DFT results

Sr2MnReO6 double perovskite by r²SCAN+U -> elastic constant C44 72.8 GPa, elastic constant C55 60.0 GPa, elastic constant C66 51.9 GPa, elastic constant C15 -5.7 GPa
Ta2Mo5 (space group R-3m), (10-10) in-plane biaxial strain of -2% by DFT (PBEsol) -> atomic volume 15.6 Å³/atom
ZrP2S6 (space group P4_2/m) by DFT (r2SCAN) -> hole Fröhlich mass 1.2 mₑ, Fröhlich-model mass m* of conduction electrons 0.84 mₑ
HfZrCSi (space group P4/mmm) by DFT (r2SCAN) -> atomic volume 16.1 Å³/atom
SrSbAs (space group P2_1/m) by r²SCAN+rVV10 -> plasma frequency 0.77 eV, root-mean-square Fermi velocity 6.04 ×10⁵ m/s, interconnect figure of merit ρλ 552 ×10⁻¹⁶ Ω m², minimum unscreened plasma frequency 0.27 eV, plasma frequency along the direction where it is highest 1.16 eV, ρλ product along the best axis 265 ×10⁻¹⁶ Ω m²
corundum-type indium oxide (space group R-3c) by r²SCAN+rVV10 -> atomic volume 12.6 Å³/atom [experiment: volume = 12.61 Å³/atom (diffraction)]
Cs2Te2 (space group Pbam) by r²SCAN+rVV10 and r²SCAN -> wavenumber of the most intense infrared band 78 cm-1, integrated molar absorption coefficient of the strongest IR band 54.8 km/mol, infrared intensity sum 153 km/mol, highest longitudinal-optic (LO) polar mode frequency 99 cm-1
Sr2FeAlO6 (space group P4/mmm), at T = 300 K by r²SCAN+U -> 3rd-order/2nd-order force ratio in percent for thermal displacements with classical statistics 16, percentage of the inverse lifetime of heat-carrying phonons due to four-phonon collisions 7, coherence contribution to lattice thermal conductivity in percent 8
Sc2MoO6 (space group P321) by r²SCAN+rVV10 -> atomic volume 11.5 Å³/atom
Fe2Pd6Cu (space group Fmmm) by DFT (r2SCAN) -> elastic constant C11 226 GPa, elastic constant C12 167 GPa, elastic constant C13 131 GPa, elastic constant C22 213 GPa, elastic constant C23 159 GPa, elastic constant C33 236 GPa
KBaSbO4 (space group I4mm) by DFT (r2SCAN) -> elastic constant C11 203 GPa, elastic constant C12 40.4 GPa, elastic constant C13 51.4 GPa, elastic constant C33 173 GPa, elastic constant C44 28.8 GPa, elastic constant C66 71.9 GPa
NbSnS2Se2 (space group P-3m1), (0001) in-plane biaxial strain of +1.2% by rVV10 -> lowest Γ-point phonon frequency excluding acoustic modes (imaginary reported as negative) 30.85 cm-1
Si(110) grown on HfS2(0001) by r²SCAN+rVV10 -> work of separation 0.36 J/m^2, shortest interatomic distance across the interface 2.22 angstrom, interface dipole Δ -0.47 eV
SrTiGeO5 (space group P2_1/c), p-type transport by HSE06+SOC -> Seebeck coefficient S at T = 300 K and doping concentration 1e+18 cm⁻³ 739 uV/K, Seebeck coefficient S at T = 300 K and doping concentration 1e+19 cm⁻³ 540 uV/K, Seebeck coefficient S at T = 300 K and doping concentration 1e+20 cm⁻³ 343 uV/K, Seebeck coefficient S at T = 300 K and doping concentration 1e+21 cm⁻³ 154 uV/K
RbCdP (space group P-6m2) by r²SCAN+rVV10 -> hull distance 22 meV per atom, atomisation energy per atom 2.35 eV atom⁻¹, density ρ 4.28 g/cm3
AcMgTcO6 (space group P312) by r²SCAN shifted to the HSE06 gap -> long-wavelength index of refraction 2.41, optical dielectric constant 5.79, refractive index n (λ = 589 nm) 2.67, long-wavelength birefringence 0.057, Δn(589 nm) 0.093, direct optical absorption onset E_onset at 1 μm⁻¹ 2.76 eV
HoFeTeO6 (space group P-31c) by r²SCAN+U -> effective mass of holes in the a–b plane 7.0 mₑ, hole effective mass along the c axis 16 mₑ
Mn3Ge2 (space group R-3m) by DFT (r2SCAN) -> elastic shear modulus 70 GPa, Young's modulus of elasticity 159 GPa
AuGa2 (space group Fm-3m) by PET-OMAD-S (machine-learned potential) -> polycrystalline P-wave velocity 3.172 km/s, aggregate shear-wave velocity VS 1.086 km/s, elastic-constant Debye temperature TD 138.4 K [experiment: Debye temperature = 192 K (CaF2 type, calorimetric, from 1.4-4.2 K heat capacity, low-temperature calorimetry)]
SrCaCuO2I2 (space group Cmcm) by r²SCAN+U+rVV10 -> interlayer sliding barrier 4.78 meV/Å^2, sliding barrier ΔE_slide (larger value if there are two inequivalent gaps) 4.78 meV/Å^2
IrPtCuAl6 (space group P4mm) by hybrid DFT (HSE06) (remark: doubtful: it includes the strain energy of another functional's geometry) -> ΔEf -0.54 eV atom⁻¹
TiAs2O6Br2 (space group P-3) by HSE06+D3(BJ) -> me* 1.16 mₑ
BeGa2O4 (space group R-3) by DFT (r2SCAN) -> density ρ 4.53 g/cm3, ΔE vs. competing phases 14 meV per atom, atomisation energy per atom 5.30 eV atom⁻¹
Sr2Au6Sn (space group Fm-3m) by WC -> mean density of states in a window of roughly ±0.2 eV centred on EF 0.358 states/eV per atom
YBiO3 (space group Pnma), substitutional Fe impurity at the Y site (Fe(Y)) by r²SCAN with HSE06 band edges (remark: further charges may be stable) -> (1+/0) defect level below the bottom of the conduction band 3.39 eV, (0/1-) defect level above the top of the valence band 2.12 eV, (0/1-) defect level below the bottom of the conduction band 1.82 eV
Ba3MoN4 (space group Pbca) by r²SCAN shifted to the HSE06 gap -> refractive index na at 589 nm 2.46, b-axis refractive index at 589 nm 2.49, c-axis refractive index at 589 nm 2.53
Y2IrO6 (space group P4_2/mnm) by r²SCAN shifted to the HSE06 gap -> computed optical absorption onset relative to Eg 0.11 eV, direct optical absorption onset E_onset at 10 μm⁻¹ 2.32 eV, direct absorption coefficient at 589 nm 9.0 per μm, ideal solar cell efficiency η (thickness L = 0.5 μm, direct absorption) 23.7 %
CdPtNiPb (space group F-43m) by SevenNet-0 (machine-learned potential) (remark: without LO-TO splitting) -> ω_max(Γ) 116 cm-1
NbWS4 (space group Pm) by r²SCAN+rVV10 -> energy of exfoliation 24.76 meV/Å^2
YAgSe2 (space group P2_12_12_1), Y vacancy (V(Y)) by r²SCAN with HSE06 band edges -> unpaired electron count at charge +1 0.00, unpaired electron count at charge -2 1, unpaired electron count at charge -3 0.00
Ba2MnGaSe5 (space group Cmc2_1) by r²SCAN+rVV10 (remark: has imaginary modes; without LO-TO splitting) -> ω_max(Γ) 284 cm-1
ordered W0.5Mo0.5Ru3 (space group P-6m2) by DFT (r2SCAN) -> volume-specific absorption cross-section σ_abs/V of a small sphere in H₂O (400–700 nm) 6.2 μm²/μm³, volume-specific absorption cross-section σ_abs/V of a small sphere in H₂O (700–1350 nm) 3.2 μm²/μm³